Simulation summary

Formula, Space group, Case, Theory, Remark, Result, measured
LaIrPdSi₂, I4̄m2, -, r2SCAN meta-GGA, -, DOS at the Fermi level 0.71 per eV per atom, -
dreyerite (BiVO₄), -, -, HSE06 hybrid DFT, -, theoretical Eg (direct) 3.68 eV, -
AgRhSe2, R-3m, -, MS0, -, E_form -0.2 eV per atom, -
K₂Au₄AsP, Pc, 2/2 SL, DFT (PBEsol), doubtful: the gap is so narrow that the bands may be inverted, hole effective mass mh* harmonically averaged over directions 0.136 m₀, -
TiAgB, R3m, -, r2SCAN meta-GGA, -, rigidity modulus 72.1 GPa; Young's modulus 184 GPa; Poisson ratio 0.28; mass per unit volume 7.02 g/cm3; bulk modulus B 137 GPa; universal elastic anisotropy index 1.4, -
WRu₃CoSi₅, P4mm, "(001) plane strained biaxially by +2.4%, remaining dimensions unchanged", HSE12s, -, theoretical Eg 0.0 eV, -
orthorhombic BaTiO₃(010) covered by orthorhombic CaNb₂O₄(100), -, -, r2SCAN+rVV10, -, minimum distance across the interface d_min 2.07 Å, -
alpha-SnS, Pnma, -, rev-vdW-DF2, -, lattice parameter a 11.291 Å; cell parameter along the b axis 4.018 Å; unit cell dimension c 4.341 Å, "a = 11.32, b = 4.05, c = 4.242 Å (diffraction, on the paper's own axes)"
Sc₃Hf₂N₄, C2/m, -, r2SCAN meta-GGA, -, C44 145 GPa; C55 130 GPa; C66 106 GPa; C15 32.5 GPa; C25 -4.0 GPa; C35 13.5 GPa, -
CaRu₂GaP, I4mm, -, r2SCAN meta-GGA, -, E_form -0.8 eV per atom, -
CaBi₂Mn₃O₁₁, Pn3̄, -, SCAN, -, E_form -1.8 eV per atom, -
PtO₂N₂, R3̄m, nitrogen vacancy (VN), r2SCAN+rVV10 with HSE06 band edges, -, number of unpaired electrons in the +1 charge state 0.00; number of unpaired electrons in the 0 charge state 1; number of unpaired electrons in the -1 charge state 0.00; number of unpaired electrons in the -2 charge state 1, -
TiRhCuGa, F4̄3m, +1.2% equibiaxial strain in (111), PET-OMat-S (machine-learned potential), -, lowest optical phonon frequency at Γ (imaginary shown as negative) 92.22 cm^-1, -
BiAuTe₂, R3̄m, -, r2SCAN meta-GGA, -, cell volume per atom 39 Å³/atom, -
K₄Sn₃Nb₈O₂₄, R3m, -, r2SCAN meta-GGA, -, E_form -2.5 eV per atom, -
Pd4CuGa, Cmmm, -, r2SCAN meta-GGA, -, bulk elastic modulus 175 GPa, -
RaTi₂O₅, C2, -, r2SCAN meta-GGA, -, cell volume per atom 13 Å³/atom, -
CsGdMgS₃, Cmcm, -, r2SCAN+rVV10, -, largest sphere-integrated spin magnetic moment 6.97 Bohr magnetons; energy by which the best altermagnetic configuration is favored over the best non-altermagnetic one -1.8 meV per magnetic atom, -
hcp Er(0001) covered by B2 HoRh(111), -, -, r2SCAN+rVV10, -, separation work 3.51 J m-2; minimum distance across the interface d_min 2.55 Å; ΔΦ (HoRh relative to Er) 0.60 eV, -
MgSc2HfO6, R3, -, HSE06 hybrid DFT, -, theoretical Eg 6.4 eV, -
Ba₄Cu₂O₇, P2₁/c, at T = 300 K, r2SCAN meta-GGA, -, median mean free path Λ of thermal energy carriers 53 nm; κ-weighted median phonon speed 2.5 km/s; median heat-carrier lifetime 19 ps, -
Mg18Hg17AlS36, C2, -, r2SCANh, -, E_form -1.0 eV per atom, -
Rb₃TeS₂, P6̄2m, -, r2SCAN+rVV10, -, avg. Bader charge (Rb) 0.80 e; avg. Bader charge (Te) -0.77 e; avg. Bader charge (S) -0.81 e, -
Sr₃PbSe₄, Pmmm, -, r2SCAN+rVV10, -, energy offset between the first and second valence bands 0.69 eV, -
Ti4Rh3Zn, P4/mmm, -, r2SCAN meta-GGA, -, resistivity–mean free path product along the worst axis 16.5 ×10⁻¹⁶ Ω m², -
LaPdZnAl₂, Imm2, -, r2SCAN meta-GGA, -, E_form -0.6 eV per atom, -
KPu₂F₆, I4/mmm, -, r2SCAN+U, -, magnetization M 1.2 μB/atom, -
Rb₃YbV₂O₈, P3̄m1, -, r2SCAN meta-GGA, -, Js 0.048 T, -
Ba2HfS4, I4/mmm, -1.5% biaxial strain in the (001) plane, HISS+SOC, -, theoretical minimum vertical band gap 2.090 eV, -
melt-quenched amorphous (Al₂O₃)₀.₃₆₁(SiO₂)₀.₆₃₉, -, -, r2SCAN+rVV10, a learned potential made the glass; this method failed its lab check; its conductivities tend to be low, thermal conductivity at 600 K from Allen-Feldman theory 1.29 W/m·K, -
Mn₃PdAs, P4̄m2, -, DFT (PBEsol), -, mass per unit volume 6.480 g/cm3; ⟨dNN⟩ 2.420 Å; lattice parameter a 3.994 Å; unit cell dimension c 5.562 Å; average of the 8 shortest interatomic distances from the Pd site 2.672 Å, -
film of Cr on BeTe(001), -, -, r2SCAN meta-GGA, -, γ_int 2.10 J m-2, -